| crystal | space group | system | theory | remark | result | observed |
|---|---|---|---|---|---|---|
| Sc₃CoAl intermetallic | C2/m, No. 12 | - | r2SCAN meta-GGA | - | mean Bader basin volume (Sc) 14.7 Å³; mean Bader basin volume (Co) 29.1 Å³; mean Bader basin volume (Al) 22.3 Å³ | - |
| Si₂CN₄(100) with an In₂O₃(100) overlayer | - | - | r²SCAN+rVV10 | - | work of separation 1.70 J/m²; shortest distance across 1.60 Å; interface dipole 0.25 eV | - |
| MnFe3Si8 | P4/mmm | - | r2SCAN meta-GGA | - | magnetisation 0.094 T; spin polarisation at Fermi level 8 % | - |
| Li deposited on InGaAs₂(110) | - | - | r²SCAN with HSE06 band edges | this method failed a lab check: a barrier's change between two contacts on one III–V crystal; this method failed a lab check: a barrier's change between two nitrides or other such compounds on Si or Ge | electron barrier -0.77 eV; hole barrier 1.29 eV | - |
| ordered NbMo₀.₅W₀.₅S₄ | Pmm2, No. 25 | - | r²SCAN-L | doubtful: it includes the strain energy of another functional's geometry | formation energy -1.06 eV/atom | - |
| CuMgGe₃N₅ | Cmcm, No. 63 | - | r2SCAN meta-GGA | - | volume 12.6 Å³/atom | - |
| V₃Se₂Te₄ | P3m1, No. 156 | spin polarization neglected | rev-vdW-DF2 | - | computed band gap 0.00 eV | - |
| PbYIO₆ | P-31c, No. 163 | - | r²SCAN shifted to the HSE06 gap | - | refractive index at long wavelengths 1.98; electronic permittivity 3.92; refractive index at 589 nm 2.03; birefringence at long wavelengths 0.053; birefringence at 589 nm 0.052; Abbe number 24 | - |
| ε-Ag₃Sn | - | - | r2SCAN meta-GGA | - | lowest optical phonon at the zone centre (negative if imaginary) 62.76 cm⁻¹ | - |
| CaTiIr₂Al intermetallic | I-4m2, No. 119 | - | r2SCAN meta-GGA | - | interband ε2 (3 eV) 13; interband ε2 (5 eV) 7.8 | - |
| cubic CaGeO₃ perovskite | - | - | AFQMC | - | volume 10.4 Å³/atom | CaGeO3 (Pnma): volume 10.32 Å³/atom (diffraction) |
| NaTa3N5 | Cmcm | - | r2SCAN meta-GGA | - | states at the Fermi level per eV per atom of its element (Ta 5d) 0.58; states at the Fermi level per eV per atom of its element (N 2p) 0.091 | - |
| Cu(SCN)₂ | P-1, No. 2 | (101) facet, top layer Cu(SCN)2, then Cu(SCN)2, from the bulk band edges | HSE06 hybrid DFT | - | surface electron affinity 4.73 eV | - |
| Sc₃Pt₄Zn₄ intermetallic | Immm, No. 71 | - | r2SCAN meta-GGA | - | mean Bader basin volume (Sc) 11.1 Å³; mean Bader basin volume (Pt) 25.5 Å³; mean Bader basin volume (Zn) 13.7 Å³ | - |
| AgMn(SeO₄)₂ | P-1, No. 2 | - | r2SCAN meta-GGA | - | gap slope with pressure -57.0 meV/GPa; computed gap slope with log volume 1.77 eV; computed least direct gap slope with log volume 1.79 eV; log moment slope with log volume 0.01; hydrostatic bulk modulus 31.0 GPa | - |
| stannite-type Cu₂CdGeTe₄ | - | - | r²SCAN+rVV10 | - | zero point swelling 0.37 % of volume; volume at 300 K 28.43 Å³/atom; density at 300 K 6.00 g/cm³; static bulk modulus 54 GPa; bulk modulus at 0 K 53 GPa; bulk modulus at 300 K 52 GPa | density 6.12 g/cm³ (stannite, 300 K, X-ray) |